Within DFT-PBEsol, CuNiAl3 (space group P3m1) (remark: without LO-TO splitting) is found to have a highest zone-center phonon frequency of 386 cm-1.
Lu (space group P63/mmc) was studied in DFT-PBEsol (remark: without LO-TO splitting), where its highest zone-center phonon frequency equals 127 cm-1.
Within DFT-r2SCAN, Ra₂PdZrO₆ (radium palladium zirconium oxide) (space group R3m, No. 160) (remark: without LO-TO splitting) is found to have a highest zone-center phonon frequency of 785 cm-1.
rutile-type silica was studied in DFT-PBEsol (remark: without LO-TO splitting), where its highest zone-center phonon frequency equals 924 cm-1. As measured, it has a highest zone-centre phonon of 966.2 cm⁻¹ (Raman).
Within DFT-PBEsol, intermetallic TaMo₂ (space group I4/mmm, No. 139) (remark: without LO-TO splitting) is found to have a highest zone-center phonon frequency of 275 cm-1.
Within DFT-r2SCAN, zirconyl sulfate (space group I4̄m2, No. 119) (remark: without LO-TO splitting) is found to have a highest zone-center phonon frequency of 1102 cm-1.
Within DFT-PBEsol, PbGe (lead germanide) (space group F4̄3m, No. 216) (with the lattice vectors of SnGe) (remark: without LO-TO splitting) is found to have a highest zone-center phonon frequency of 206 cm-1.
Within r2SCAN+rVV10, Ba₂ScPaO₆ (barium scandium protactinium oxide) (space group Fm3̄m, No. 225) (remark: without LO-TO splitting) is found to have a highest zone-center phonon frequency of 787 cm-1.
Within DFT (LDA), SnNiO₂Cl₂ (space group Pmm2, No. 25) (remark: without LO-TO splitting) is found to have a highest zone-center phonon frequency of 690 cm-1.
actinium oxyiodide (space group P4/nmm, No. 129) was studied in r2SCAN+rVV10 (remark: without LO-TO splitting), where its highest zone-center phonon frequency equals 435 cm-1.
Within DFT-r2SCAN, AuRhS₂ (gold rhodium sulfide) (space group R3̄m, No. 166) (remark: without LO-TO splitting) is found to have a highest zone-center phonon frequency of 440 cm-1.
WSeTe (space group P-3m1) (+1% biaxial strain in the (0001) plane) was studied in rev-vdW-DF2 (remark: without LO-TO splitting), where its highest zone-center phonon frequency equals 272 cm-1.
B2 CuPd (+2.4% biaxial strain parallel to (001), zero out-of-plane strain) was studied in DFT-PBEsol (remark: without LO-TO splitting), where its highest zone-center phonon frequency equals 202 cm-1.
Within PET-OMAD-S (machine-learned potential), intermetallic TaRuCo₂ (space group P4/mmm, No. 123) (remark: without LO-TO splitting) is found to have a highest zone-center phonon frequency of 249 cm-1.
Within MACE-MPA-0 (machine-learned potential), MoNbSi (molybdenum niobium silicide) (space group P3m1, No. 156) (remark: without LO-TO splitting) is found to have a highest zone-center phonon frequency of 344 cm-1.
Within PET-OMat-S (machine-learned potential), B2 GaCo (space group Pm3̄m, No. 221) (with the lattice vectors of CoAl) (remark: without LO-TO splitting) is found to have a highest zone-center phonon frequency of 244 cm-1.
Bi₂O₅Te (space group Aem2, No. 39) was studied in r2SCAN+rVV10 (remark: without LO-TO splitting), where its highest zone-center phonon frequency equals 766 cm-1. Experiment gives Bi2O5Te (Aem2) a highest zone-centre phonon of 762 cm⁻¹ (nanostructure, 20 nm, Raman).
Within DFT-PBE, tausonite (strontium titanate) (external pressure of 16 GPa) (remark: without LO-TO splitting) is found to have a highest zone-center phonon frequency of 599 cm-1. Experiment gives SrTiO3 (cubic perovskite, Pm-3m) at ambient pressure a highest zone-centre phonon of 544 cm⁻¹ (single crystal, 300 K, infrared ellipsometry).
defect chalcopyrite CdIn2Se4 (space group I-4) was studied in DFT-PBEsol (remark: without LO-TO splitting), where its highest zone-center phonon frequency equals 214 cm-1.
intermetallic TiGa₂ (space group P6/mmm, No. 191) was studied in PET-OMat-S (machine-learned potential) (remark: without LO-TO splitting), where its highest zone-center phonon frequency equals 220 cm-1.
AlGaPSb (space group Pmm2, No. 25) was studied in MACE-MPA-0 (machine-learned potential) (remark: without LO-TO splitting), where its highest zone-center phonon frequency equals 381 cm-1.
Within PET-OMAD-S (machine-learned potential), antifluorite potassium sulfide (remark: without LO-TO splitting) is found to have a highest zone-center phonon frequency of 163 cm-1.
CsBiO₂ (cesium bismuth oxide) (space group C2/c, No. 15) was studied in DFT-r2SCAN (remark: without LO-TO splitting), where its highest zone-center phonon frequency equals 567 cm-1.
AlTaC₂ (aluminum tantalum carbide) (space group R3̄m, No. 166) was studied in DFT-r2SCAN (remark: without LO-TO splitting), where its highest zone-center phonon frequency equals 761 cm-1.
Within r2SCAN+rVV10, CdRb₂SiTe₄ (space group I4̄2m, No. 121) (remark: without LO-TO splitting) is found to have a highest zone-center phonon frequency of 342 cm-1.
intermetallic RuIr (space group P3̄m1, No. 164) was studied in DFT-PBEsol (remark: without LO-TO splitting), where its highest zone-center phonon frequency equals 269 cm-1.
In₃AlP₄ (indium aluminum phosphide) (space group P3m1, No. 156) was studied in DFT-PBEsol (remark: without LO-TO splitting), where its highest zone-center phonon frequency equals 423 cm-1.
Within r2SCAN+rVV10, Janus SnSeS (remark: without LO-TO splitting) is found to have a highest zone-center phonon frequency of 318 cm-1.
Within DFT-PBEsol, lithium bifluoride (space group I4/mcm, No. 140) (remark: without LO-TO splitting) is found to have a highest zone-center phonon frequency of 1800 cm-1.
KNaCl₂ (potassium sodium chloride) (space group I4₁/amd, No. 141) was studied in r2SCAN+rVV10 (remark: without LO-TO splitting), where its highest zone-center phonon frequency equals 210 cm-1.
intermetallic RhPtRuAl₃ (space group P4mm, No. 99) was studied in PET-OMat-S (machine-learned potential) (remark: without LO-TO splitting), where its highest zone-center phonon frequency equals 382 cm-1.
frankdicksonite (barium fluoride) was studied in DFT-PBEsol (remark: without LO-TO splitting), where its highest zone-center phonon frequency equals 243 cm-1. In experiments on BaF2 (Fm-3m), the highest zone-centre phonon is 240.9 cm⁻¹ (fluorite, single crystal, 300 K, Raman spectroscopy).